First-principles data

Compound & Space group & System & Method & Remark & Result & experimental value \\
\hline
YFe2Co9 & P4/mbm & - & r²SCAN & - & net magnetic moment 1.75 μB/atom & - \\
Fe3Al2Si3 & P-1 & - & r²SCAN & - & computed least direct gap 0.43 eV & band gap = 0.18 eV (polycrystal, Arrhenius plot of resistivity) \\
K3PaO4 & P2/c & - & r²SCAN & - & energy above hull 0.0 meV/atom; cohesive energy 5.23 eV/atom; density 4.69 g/cm³; formation energy with spin-orbit coupling -2.704 eV/atom & - \\
Sr2Zn5Ga & Cmcm & - & r²SCAN & - & resistivity times mean free path along worst axis 31.3 ×10⁻¹⁶ Ω m² & - \\
Fe2Ni8Ge & C2/m & (112) surface & r²SCAN & - & work function 4.92 eV & - \\
LaInTeO6 & P-31c & holes & r²SCAN with spin–orbit coupling & The holes are so heavy that they may hop rather than move in bands, which the calculation assumes & Seebeck coefficient at 300 K (doping 1e+18 per cm³) 775 μV/K; Seebeck coefficient at 300 K (doping 1e+19 per cm³) 576 μV/K; Seebeck coefficient at 300 K (doping 1e+20 per cm³) 378 μV/K; Seebeck coefficient at 300 K (doping 1e+21 per cm³) 183 μV/K & - \\
In5Al2Sb3As4 & R3m & - & DFT-LDA & doubtful: it includes the strain energy of another functional's geometry & formation energy -0.17 eV/atom & - \\
Nd3TaO7 & C222_1 & - & r²SCAN & signs depend on the cell's orientation & second-harmonic coefficient (d14) -0.16 pm/V & - \\
VSiAs & P4/nmm & - & r²SCAN & - & colour CIELAB (L*) 77; colour CIELAB (a*) -1; colour CIELAB (b*) -2; colour CIELAB (C*) 2 & - \\
NdBi2O4I & P4/mmm & vacant O site (Va(O)), in the growth that favours it most & r²SCAN with HSE06 band edges & further charges may be stable & formation energy with Fermi level at valence band top (charge +2) -2.26 eV & - \\
MgHg4Se2Te3 & C2/m & - & GGA-PBEsol & - & mean distance from the Mg site to its 6 nearest neighbours 2.848 Å & - \\
C16H8Br2F4N2 & P-1 & - & r²SCAN+rVV10 & - & computed band gap 3.37 eV & - \\
V2FeCo9 & P4/mmm & - & r²SCAN & - & field gradient Vzz (V) -0.14 ×10²¹ V/m²; field gradient's asymmetry (V) 0.00; quadrupole coupling size (V) 0.171 MHz; highest NQR line (V) 0.037 MHz; field gradient Vzz (Fe) 0.54 ×10²¹ V/m²; field gradient's asymmetry (Fe) 0.00 & - \\
BaPdAgSb2 & P4/nmm & - & r²SCAN+rVV10 & - & shear modulus 29.8 GPa; Young's modulus 78.5 GPa; Poisson ratio 0.32; density 7.82 g/cm³; hydrostatic bulk modulus 71.2 GPa; universal anisotropy index 0.16 & - \\
crystalline NbZrN2 on amorphous ZrO2 with 7 O/nm² between them & - & - & r²SCAN with HSE06 band edges & a learned potential made the glass; doubtful & hole barrier 3.238 eV & - \\
BaSrNi2Ru2Ge4 & C222 & - & GGA-PBEsol & - & formation energy -0.49 eV/atom & - \\
VRu3P2 & Pmc2_1 & - & r²SCAN & - & mean Bader charge (V) 1.24 e; mean Bader charge (Ru) -0.11 e; mean Bader charge (P) -0.45 e & - \\
Fe2Pt3Pd2 & C2/m & spins up-up-down & GGA-PBEsol & - & mean distance to the nearest neighbour 2.665 Å & - \\
Li2(O2)Br2 & C2/m & - & r²SCAN+rVV10 & - & energy above hull 32 meV/atom; cohesive energy 3.13 eV/atom; density 2.91 g/cm³ & - \\
RuP2(101) [Pnnm]/CuAlO2(10-10) [P6_3/mmc] heterojunction, fit 2 & - & - & r²SCAN+rVV10 with HSE06 band edges & - & valence offset (film less substrate) 1.33 eV; conduction offset (film less substrate) -1.13 eV & - \\
AcFePoO6 & P-31c & - & r²SCAN+U & - & largest spin moment within a sphere 4.02 μB & - \\
HfTi2NiPd3As4 & Pm & - & r²SCAN & - & shear modulus 58.1 GPa; Young's modulus 153 GPa; Poisson ratio 0.32; density 8.69 g/cm³; hydrostatic bulk modulus 140 GPa; universal anisotropy index 0.26 & - \\
Ba3AlP3 & Cmce & - & r²SCAN+rVV10 & - & mean Bader charge (Ba) 1.33 e; mean Bader charge (Al) 2.06 e; mean Bader charge (P) -2.02 e & - \\
Ac2SH4 & R-3m & - & r²SCAN & - & lattice constant a 4.199 Å; lattice constant c 22.91 Å; density 6.979 g/cm³; mean distance to the nearest neighbour 2.557 Å & - \\
MgYNO & Pmc21 & - & r²SCAN & - & volume 14.4 Å³/atom & - \\
C8H4F3N & P2_1/c & self-trapped electron & r²SCAN+rVV10 & - & trapping energy 0.37 eV; level below conduction band 0.78 eV; distortion energy 0.41 eV & - \\
Cd2Sn2AsP3 & C2 & Al substitutional on Sn (Al(Sn)) & r²SCAN+rVV10 with HSE06 band edges & - & transition level above valence band (0/-1) 0.02 eV; transition level below conduction band (0/-1) 0.94 eV & - \\
GaPSe3S & P1 & - & r²SCAN+rVV10 & - & computed least direct gap 2.24 eV & - \\
C6H14Cl2FeNO5 & P-1 & - & r²SCAN+rVV10 shifted to the HSE06 gap & - & onset of direct absorption at 1 per μm 3.64 eV; computed onset above band gap 0.01 eV; onset of direct absorption at 10 per μm 4.26 eV; direct absorption at 589 nm 0.00 per μm; efficiency of an ideal solar cell 0.5 μm thick by direct absorption 0.5 % & - \\
MgRh3B & Imm2 & - & r²SCAN & - & magnetisation 0.081 T; spin polarisation at Fermi level -4 % & - \\
MgPd2Sn & P4/mmm & - & r²SCAN & - & nearest neighbours (Mg–Pd) 2.80 Å; nearest neighbours (Pd–Sn) 2.80 Å & - \\
Tl3Y3PaS8 & R-3m & - & r²SCAN+rVV10 & - & sizes of spin moments (with spin-orbit coupling, Pa) 0.80 μB & - \\